compound & symmetry & method & result & measured \\
\hline
Ba2MgPoO6 & Fm-3m & DFT-r2SCAN & energy above hull 0.0 meV/atom; cohesive energy 4.79 eV/atom; density 7.03 g/cm³; formation energy with spin-orbit coupling -2.216 eV/atom & - \\
triclinic LiMg(SO₄)F & P1̄ & DFT-r2SCAN & energy above hull 2 meV/atom; cohesive energy 4.72 eV/atom; density 2.78 g/cm³ & - \\
tetragonal RbGaPo₂ & I4/mcm & r2SCAN+rVV10 & energy above hull 0.0 meV/atom; cohesive energy 2.84 eV/atom; density 6.64 g/cm³; formation energy with spin-orbit coupling -0.577 eV/atom & - \\
trigonal Fr₂PuCl₆ & P3̄m1 & r2SCAN+rVV10 & energy above hull 0.0 meV/atom; density 5.13 g/cm³; formation energy with spin-orbit coupling -2.344 eV/atom & - \\
trigonal KAgSeCl₆ & P312 & r2SCAN+rVV10 & energy above hull 66 meV/atom; cohesive energy 2.54 eV/atom; density 2.86 g/cm³ & - \\
Li2AgPuCl6 & R3 & r2SCAN+U & energy above hull 34 meV/atom; density 4.12 g/cm³ & - \\
K2NpSnBr8 & P2/m & r2SCAN+U & energy above hull 94 meV/atom; density 3.83 g/cm³ & - \\
triclinic Cs₃Rb₂VF₉ & P1̄ & r2SCAN+U & energy above hull 33 meV/atom; density 4.02 g/cm³ & - \\
tetragonal C₁₂H₁₀Br₂Te & I4₁ & r2SCAN+rVV10 & energy above hull 165 meV/atom; cohesive energy 4.86 eV/atom; density 2.41 g/cm³; formation energy with spin-orbit coupling -0.003 eV/atom & - \\
trigonal MgHgZnF₆ & P3̄1c & DFT-r2SCAN & energy above hull 29 meV/atom; cohesive energy 3.64 eV/atom; density 5.77 g/cm³; formation energy with spin-orbit coupling -2.643 eV/atom & - \\
Rb2CaEuBi2 & P-4m2 & r2SCAN+rVV10 & energy above hull 9 meV/atom; cohesive energy 2.74 eV/atom; density 4.97 g/cm³; formation energy with spin-orbit coupling -0.831 eV/atom & - \\
rhombohedral Cs₃Au₃Bi₂ & R3̄m & r2SCAN+rVV10 & energy above hull 0.0 meV/atom; cohesive energy 2.81 eV/atom; density 7.95 g/cm³; formation energy with spin-orbit coupling -0.414 eV/atom & - \\
2H-molybdenum ditelluride & P6₃/mmc & r2SCAN+rVV10 & energy above hull 0.0 meV/atom; cohesive energy 3.98 eV/atom; density 7.57 g/cm³; formation energy with spin-orbit coupling -0.298 eV/atom & cohesive energy = 4.05 eV per atom (heats of formation), density = 7.7 g/cm³ (hexagonal, 298 K); MoTe2 (P21/m): formation enthalpy = -84 kJ/mol (powder, 298.15 K, quoted from O'Hare and Hope) \\
rhombohedral Rb₂BeGeBr₆ & R3 & r2SCAN+rVV10 & energy above hull 49 meV/atom; cohesive energy 3.16 eV/atom; density 3.63 g/cm³ & - \\
monoclinic KTl₃V₂Cl₉ & C2/m & r2SCAN+U+rVV10 & energy above hull 60 meV/atom; density 4.28 g/cm³; formation energy with spin-orbit coupling -1.417 eV/atom & - \\
AgInGeSe4 & I-4 & r2SCAN+rVV10 & energy above hull 0.0 meV/atom; cohesive energy 3.39 eV/atom; density 5.59 g/cm³ & - \\